With PBEsol, we obtain for triclinic BaCa$_3$W$_2$O$_6$F$_8$ (P1) an average bond length from Ca to its 10 closest atoms of 2.684 angstrom.
Calculations on tetragonal PbAc$_2$S$_4$ (I$\bar{4}$2d) with r2SCAN+rVV10 yield an energy above the hull (EAH) of 0.0 meV per atom, a cohesive energy E$_c$ of 5.32 eV/atom, a mass density of 7.23 g/cm³ and a formation energy per atom including spin-orbit coupling of -1.982 eV/atom.
Calculations on Mo$_{59}$Ta$_{29}$Ni$_{12}$ glass with r2SCAN (remark: a learned potential made the glass; some cells are partly ordered) yield a constant-volume specific heat (harmonic approximation, 100 K) of 0.143 J/(g K), a constant-volume specific heat (harmonic approximation, 150 K) of 0.176 J/(g K), a constant-volume specific heat (harmonic approximation, 200 K) of 0.191 J/(g K), a constant-volume specific heat (harmonic approximation, 250 K) of 0.199 J/(g K), a constant-volume specific heat (harmonic approximation, 300 K) of 0.204 J/(g K) and a constant-volume specific heat (harmonic approximation, 400 K) of 0.208 J/(g K).
Calculations on monoclinic K$_2$PbCuCl$_6$ (P2$_1$/c) with r2SCAN+U+rVV10 yield an energy above the hull (EAH) of 50 meV per atom, a mass density of 3.54 g/cm³ and a formation energy per atom including spin-orbit coupling of -1.478 eV/atom.
With a hydrogen-like model (on r2SCAN's band mass), we obtain for Ca on Sc's site in Sc2Se3 (Fddd) (remark: a hydrogen-like estimate) an acceptor energy level E$_A$ measured from the top of the valence band of 0.01 eV and an ionisation energy of the defect's deepest level with respect to the closer band edge of 0.01 eV.
With r2SCAN, we obtain for G-phase Ti$_6$Ni$_7$Al$_{16}$(110) (Ti$_2$Ni$_3$Al$_8$-terminated, with Ti$_2$Al$_2$ beneath) a WF of 4.4 eV.
Calculations on an orthorhombic MoP$_2$(010)/tetragonal ZnP$_2$(001) Schottky contact with r2SCAN+rVV10 with HSE06 band edges (remark: this method failed a lab check: a barrier's change between two metals on one substrate) yield an electron barrier height of 1.40 eV and a hole barrier height of 0.73 eV.
Calculations on Fm-3m K2O(111) on I4/m Ga2Te5(100) with r2SCAN+rVV10 yield a work per unit area to separate the interface into two free surfaces of 0.322 J m⁻², a smallest cross-interface atomic separation of 3.39 angstrom and an interfacial dipole energy of -2.83 eV.
Calculations on monoclinic C$_4$H$_{10}$N$_{10}$O$_8$P$_2$Zn$_3$ (C2/c) with r2SCAN+rVV10 yield an E(VB) − E(VB−1) of 0.00 eV.
Calculations on cubic ScHfRuPt (F$\bar{4}$3m) with HSE06 (remark: without LO-TO splitting) yield a top zone-centre optical mode of 245 1/cm.
With r2SCAN, we obtain for the (001) surface of K4UO2(PO4)2 (P42/nmc) a surface formation energy of 0.4 J m⁻².
With r2SCAN, we obtain for orthorhombic ordered Cu$_3$In$_{0.5}$Ga$_{0.5}$ (Pmm2) a σ$_{abs}$/V for a small spherical nanoparticle in water at λ = 400–700 nm of 26 μm²/μm³ and a σ$_{abs}$/V for a small spherical nanoparticle in water at λ = 700–1350 nm of 1.2 μm²/μm³.
Calculations on tetragonal ZrNbGa (I4/mmm) (+3% uniaxial strain along [110], other dimensions held) with r2SCAN yield an average nearest-neighbor distance of 2.777 angstrom, a shortest bond length from Nb to its first coordination sphere of 2.726 angstrom and a maximum distance from Nb to its first-shell neighbors of 2.831 angstrom.
Calculations on orthorhombic La$_2$AuAl$_3$ (Fmmm) with r2SCAN yield an Al 3p PDOS per atom integrated over occupied states of 2.3 and an occupied Al 3p band centre relative to E$_F$ of -2.00 eV.
With r2SCAN, we obtain for rhombohedral YSc$_2$ZrN$_4$ (R3m) a V$_{zz}$(Y) of -3.88 ×10²¹ V/m², a quadrupole asymmetry parameter for yttrium of 0.00, a V$_{zz}$(Zr) of 0.22 ×10²¹ V/m², a quadrupole asymmetry parameter for zirconium of 0.00, an abs(C$_Q$) for Zr of 0.950 MHz and a highest Zr NQR frequency of 0.285 MHz.
With r2SCAN with HSE06 band edges, we obtain for antisite Se on the Zn sublattice in cubic Zn$_3$BeSe$_4$ (P$\bar{4}$3m) (in the growth that favours it most) (remark: further charges may be stable) a defect formation energy of the +2 charge state for E$_F$ at the valence band edge of 0.93 eV, a defect formation energy of the +1 charge state for E$_F$ at the valence band edge of 1.19 eV, a defect formation energy of the 0 charge state for E$_F$ at the valence band edge of 1.88 eV, a defect formation energy of the -1 charge state for E$_F$ at the valence band edge of 3.82 eV, a defect formation energy of the -2 charge state for E$_F$ at the valence band edge of 5.66 eV and a defect formation energy of the -3 charge state for E$_F$ at the valence band edge of 9.30 eV.
With r2SCAN+rVV10 with HSE06 band edges, we obtain for a film of cubic KMgF$_3$(100) on fluorite CaF$_2$(111) a hole barrier from KMgF$_3$ into CaF$_2$ of 0.506 eV and an electron barrier from CaF$_2$ into KMgF$_3$ of 0.811 eV.
Calculations on Ni2P2O7 (C2/m) with HSE06 (remark: not the ground state) yield a computed widest gap in the density of states around E$_F$ of 4.960 eV, a computed HOMO-LUMO gap of 4.960 eV and a largest atomic spin magnetic moment of 1.787 μB.
With r2SCAN, we obtain for LiHC2O2 (P-1) a B/G of 2.02, a speed of longitudinal sound waves of 6.01 km s⁻¹, a transverse speed of sound of 3.28 km s⁻¹, an average sound velocity of 3.66 km s⁻¹, a T$_{Debye}$ of 510 K and a minimum lattice thermal conductivity of 1.5 W/(m K).
Calculations on hexagonal Pd$_{12}$Cu$_3$Sn$_4$ (P6$_3$/m) with r2SCAN yield an atomic volume of 15 Å³ per atom.
With r2SCAN, we obtain for TlCoZrSe3 (P21/m) an average on-site plus induced spin moment μ$_s$ per Co of 1.84 μB.
Calculations on orthorhombic ordered Cd$_{0.25}$Zn$_{0.75}$O (Pmn2$_1$) with r2SCAN yield a B/G of 4.14, a speed of longitudinal sound waves of 5.49 km s⁻¹, a transverse speed of sound of 2.35 km s⁻¹, an average sound velocity of 2.65 km s⁻¹, a T$_{Debye}$ of 337 K and a minimum lattice thermal conductivity of 1.0 W/(m K).
With r2SCAN, we obtain for hexagonal Ti$_6$RuTe$_2$ (P$\bar{6}$2m) a total magnetic moment per atom of 0.0 μB per atom.
Calculations on trigonal RbInSnCl$_6$ (P312) with r2SCAN + spin-orbit coupling yield a spin splitting ΔE$_{VB}$ of 11 meV and a conduction-electron spin splitting of 0.00 meV.
With r2SCAN+rVV10 with HSE06 band edges, we obtain for Fe on Y's site in Y3Au3Bi4 (I-43d) (in the growth that favours it most) a formation energy ΔE$_f$ with the Fermi level at the center of the bandgap of 2.43 eV.
Calculations on ZnBaTe2O7 (Ama2) (pressurized to 7.5 GPa) with r2SCAN yield an a-axis lattice constant of 5.511 angstrom, a b of 14.56 angstrom, a cell parameter along the c axis of 7.208 angstrom, a mass density of 6.543 g/cm³, an average nearest-neighbor distance of 1.970 angstrom and a shortest bond length from Ba to its first coordination sphere of 2.710 angstrom. Experiment gives ZnBaTe2O7 (Ama2) a = 5.55, b = 15.316, c = 7.31 Å (296 K, diffraction, on the paper's own axes).
Calculations on mullite-type BiMn$_2$O$_5$ with r2SCAN+D4, with HSE06's ε∞ yield an ε(0) of 26.
With r2SCAN, we obtain for tetragonal La$_2$Ni$_3$PtAs$_4$ (P$\bar{4}$m2) a computed E$_g$ of 0.0 eV.
Calculations on CsPtUO6 (Imma) with r2SCAN yield a DOS at E$_F$ of 0.37 per eV per atom.
With PBEsol, we obtain for Sb substituting for Mn in Na2MnGeO4 (Pc) (1 in 4) a substitution energy E$_{sub}$ of 2.6 eV.
With r2SCAN, we obtain for Sc2Zn3Al3 (Amm2) a ΔE$_f$ of -0.4 eV/atom.
Calculations on triclinic Gd$_2$AsO$_5$ (P$\bar{1}$) with r2SCAN (remark: the magnetic order is undecided) yield a highest magnetic moment on any atom of 6.86 μB, a saturation magnetic polarisation J$_s$ of 0.00 T and an E(lowest non-FM order) − E(FM) of -3 meV per magnetic atom.